Calculated properties

| Compound | Space group | System | Functional | Result | expt. |
|---|---|---|---|---|---|
| BaSc2Se4 | No. 62 | start: r²SCAN | GW (G0W0@r²SCAN) | computed bandgap energy 2.28 eV | - |
| Si3O4NF | No. 8 | temperature: 300 | r2SCAN | lattice thermal conductivity along the most conductive direction at 300 K (BTE, r2SCAN) 9.53 W/m·K; lowest directional κ_L at 300 K (r2SCAN, phonon BTE) 7.08 W/m·K; r2SCAN Boltzmann-transport lattice thermal conductivity anisotropy (highest/lowest direction) at 300 K 1.35; isotropic average of the lattice thermal conductivity tensor at 300 K without isotopic disorder (phonon Boltzmann equation, r2SCAN meta-GGA) 8.46 W/m·K; mean fractional phonon linewidth ⟨Γ/ω⟩ at T = 300 K from r²SCAN 2.5 %; relative coherence contribution to the lattice thermal conductivity at 300 K (BTE, r2SCAN) 3 % | - |
| YFeCoSi2 | I-4m2 | - | r2SCAN | ρ 5.88 g cm⁻³; formation energy ΔE_cp relative to the most competing phases 19 meV/atom; E_coh 5.22 eV/atom; N(E_F) 0.42 per eV per atom | - |
| EuAl3 | No. 221 | - | r2SCAN | bulk modulus B_0 64 GPa | - |
| Nb3TaN4 | No. 187 | - | PBEsol | D(E) averaged from about 0.2 eV below to about 0.2 eV above E_F 0.193 states/eV per atom; G_Hill 214.6 GPa; Young's modulus (Voigt–Reuss–Hill average) 533.7 GPa; second-order elastic constant C11 631.8 GPa; second-order elastic constant C12 230.0 GPa; second-order elastic constant C13 185.0 GPa | - |
| LiCuGe | No. 129 | - | r²SCAN+rVV10 | ρ 5.20 g cm⁻³; E_coh 3.40 eV/atom; N(E_F) 0.413 per eV per atom | - |
| B-Nb2O5 | C2/c | +2% uniaxial strain along [010] | PBEsol | harmonic average of the effective mass of holes over crystal directions 2.742 m0 | - |
| delafossite CuFeO2 | No. 166 | - | r2SCAN | magnetic moment per atom 0.00 Bohr magnetons per atom | saturation moment per atom 1.25 μB (delafossite, rhombohedral, powder, in a saturating field, 8 K, pulsed-field magnetization) |
| Cs2OsWO8 | No. 121 | - | r2SCAN | average volume per atom 21.7 Å³/atom | - |
| Mg7HgTa4O18 | No. 143 | gap: G0W0 | the Bethe-Salpeter equation (on r²SCAN's bands) | lowest singlet exciton binding energy from the Bethe–Salpeter equation 1.018 eV; energy of the first bright exciton relative to the lowest singlet exciton 0.000 meV; energy spacing from the lowest singlet exciton (S_1) to the first nondark one 0.000 meV; singlet–triplet energy gap ΔE_ST 329.8 meV | - |
| BaBiI | No. 129 | - | r²SCAN+rVV10 | ρ 6.80 g cm⁻³; E_coh 3.57 eV/atom; N(E_F) 0.13 per eV per atom | - |
| zinc-blende AlP | No. 216 | +1.5% axial strain along [001] at fixed cross-section | GW (G0W0@PBE) | computed direct band gap 4.168 eV | unstrained AlP (cubic, F-43m): smallest direct gap 3.6 eV (4.2 K, at Γ point) |